Measured properties

Experiment gives MgO (Fm-3m, 8 atoms per cell, diffraction) a cell volume of 74.68 Å³.

Experiments find that NiCo2O4 (spinel, Fd-3m, Z = 8) has a cell volume of 535.6 Å³.

Experiment gives (NH4)2SeBr6 (K2PtCl6 type (J1_1), Fm-3m, 68 atoms per cell) a cell volume of 1151 Å³.

Experiment gives NaNbS2 (P63/mmc, 8 atoms per cell) a cell volume of 139.9 Å³.